{"formula": "NdCuS2 (P21/c, Z = 4, diffraction)", "source": "lab-measured", "unit cell volume": "317.2 Å³, or 19.83 Å³ per atom"}
{"formula": "La4FeSb2Se10 (Pbcm, 68 atoms per cell, 293 K, diffraction)", "source": "lab-measured", "unit cell volume": "1713 Å³, or 25.19 Å³ per atom"}
{"formula": "NbAlNi2 (Fm-3m, Z = 4, experimental value quoted from da Rocha et al.)", "source": "lab-measured", "unit cell volume": "213.4 Å³, or 13.34 Å³ per atom"}
{"formula": "PdBi (sobolevskite, P63/mmc, Z = 2)", "source": "lab-measured", "unit cell volume": "88.17 Å³, or 22.04 Å³ per atom"}
{"formula": "K2Mg2(SO4)3 (langbeinite, P213, 76 atoms per cell)", "source": "lab-measured", "unit cell volume": "976.5 Å³, or 12.85 Å³ per atom"}
{"formula": "Sr2SnO4 (K2NiF4 type, I4/mmm, Z = 2)", "source": "lab-measured", "unit cell volume": "206.5 Å³, or 14.75 Å³ per atom"}
{"formula": "Nd2Co2SiC (Immm, Z = 2, 296 K, diffraction)", "source": "lab-measured", "unit cell volume": "215.8 Å³, or 17.99 Å³ per atom"}
{"formula": "Dy4RhMg (F-43m, Z = 16, single crystal, single-crystal X-ray diffraction)", "source": "lab-measured", "unit cell volume": "2554 Å³, or 26.60 Å³ per atom"}
{"formula": "BeO (wurtzite, P63mc, Z = 2)", "source": "lab-measured", "unit cell volume": "27.61 Å³, or 6.90 Å³ per atom"}
{"formula": "Pu31Rh20 (I4/mcm, Z = 4, diffraction)", "source": "lab-measured", "unit cell volume": "4531 Å³, or 22.21 Å³ per atom"}
{"formula": "IrMnSb (F-43m, 12 atoms per cell, powder)", "source": "lab-measured", "unit cell volume": "234.2 Å³, or 19.52 Å³ per atom"}
{"formula": "Ba5Ta4O15 (P-3m1, 24 atoms per cell, 298 K, powder X-ray diffraction)", "source": "lab-measured", "unit cell volume": "343.1 Å³, or 14.29 Å³ per atom"}
{"formula": "Y5GaCo5 (Cmcm, Z = 4, single-crystal and powder diffraction)", "source": "lab-measured", "unit cell volume": "871.3 Å³, or 19.80 Å³ per atom"}
{"formula": "CoH9C4NO6 (Pnma, Z = 4, 300 K, diffraction)", "source": "lab-measured", "unit cell volume": "798.1 Å³, or 9.50 Å³ per atom"}
{"formula": "Cs2CuF4 (K2NiF4 type, I4/mmm, Z = 2)", "source": "lab-measured", "unit cell volume": "272.6 Å³, or 19.47 Å³ per atom"}
{"formula": "C6H4Br5Mo2Se4 (R-3, hexagonal axes, Z = 9, 25 K, diffraction)", "source": "lab-measured", "unit cell volume": "3779 Å³, or 20.00 Å³ per atom"}
{"formula": "K3BiO3 (I-43m, 56 atoms per cell, single crystal, single-crystal X-ray diffraction)", "source": "lab-measured", "unit cell volume": "1226 Å³, or 21.88 Å³ per atom"}
{"formula": "Ca10Br2(PO4)6 (apatite, P63/m, 42 atoms per cell)", "source": "lab-measured", "unit cell volume": "552.3 Å³, or 13.15 Å³ per atom"}
{"formula": "AgC6O4N2H14Cl (P21/m, Z = 2, 150 K, diffraction)", "source": "lab-measured", "unit cell volume": "508.8 Å³, or 9.09 Å³ per atom"}
{"formula": "H7C2N6O (P21/c, Z = 4, 173 K, diffraction)", "source": "lab-measured", "unit cell volume": "534.4 Å³, or 8.35 Å³ per atom"}
{"formula": "BeF2 (R-3m, hexagonal axes, Z = 36, diffraction)", "source": "lab-measured", "unit cell volume": "2154 Å³, or 19.94 Å³ per atom"}
{"formula": "KGdPdO3 (C2/m, 24 atoms per cell, 294 K, diffraction)", "source": "lab-measured", "unit cell volume": "360.9 Å³, or 15.04 Å³ per atom"}
{"formula": "V5Ge3 (I4/mcm, Z = 4, polycrystal, powder X-ray diffraction)", "source": "lab-measured", "unit cell volume": "443 Å³, or 13.84 Å³ per atom"}
{"formula": "ZnGeP2 (chalcopyrite, I-42d, 16 atoms per cell, 298 K)", "source": "lab-measured", "unit cell volume": "320.5 Å³, or 20.03 Å³ per atom"}